Computed values

[r2SCAN+rVV10] CaGd2CBr3 in #98: maximum atomic magnetic moment μ_max = 7.03 Bohr magnetons, saturation magnetization = 0.00 T, absolute value of the spin polarization at EF = 0.0 %, energy change from FM to the most stable non-FM ordering = -11 meV per magnetic atom
[DFT-r2SCAN] Zr3Mn2 in #139: volume = 20 Å³ per atom
[HSE06@PBE] cubic K3Bi in Fm-3m, at 1.5 GPa: calculated lowest direct band-gap energy E_dir = 1.081 eV
[r2SCAN+U+rVV10] Ca2FeO3Br in #129: volume = 15 Å³ per atom
[DFT-PBEsol] In in #229: density of electronic states g(E) within roughly 0.2 eV on either side of the Fermi level = 0.451 states/eV per atom, mean carrier speed at the Fermi energy = 15.32 10⁵ m/s
[DFT-PBEsol] zinc-blende AlP: calculated lowest direct band-gap energy E_dir = 3.132 eV; vs experiment: smallest direct gap 3.6 eV (298 K)
[DFT-HSE06] CaBN in #62: calculated E_gap = 0.0 eV
[r2SCAN+rVV10] TlReOCl5 in #9: largest altermagnetic splitting between spin-up and spin-down bands = 0.32 eV, average altermagnetic spin splitting = 0.039 eV, stabilization energy of the best altermagnetic state over the best non-altermagnetic state = 0.0 meV per magnetic atom
[PET-OMAD-S (machine-learned potential)] zinc-blende BP in #216: isotropic shear modulus μ (Hill approximation) = 133.9 GPa, VRH-averaged elastic modulus E = 313.9 GPa, elastic stiffness c11 = 300.2 GPa, elastic stiffness c12 = 89.05 GPa, elastic stiffness c44 = 156.6 GPa, isotropic Poisson ratio (VRH) = 0.172; vs experiment: shear modulus 136 GPa, Young's modulus 362 GPa (polycrystal, nanoindentation), C11 315 GPa (293 K), C12 100 GPa (293 K), C44 160 GPa (293 K), Poisson's ratio 0.19
[r2SCAN+D4] ordered Ga0.5Al0.5Cl3 in #8: mass per unit volume = 2.22 g/cm^3, formation energy with respect to competing phases = 31 meV per atom
[PET-OMat-S (machine-learned potential)] TaVC2 in R3m: frequency of the lowest Γ-point optical mode (negative values denote imaginary frequencies) = 115.9 cm^-1
[DFT-r2SCAN] LaCu2Si2 in #139: ρ(300 K) for 8 nm × 8 nm wire from r2SCAN = 27.8 μΩ cm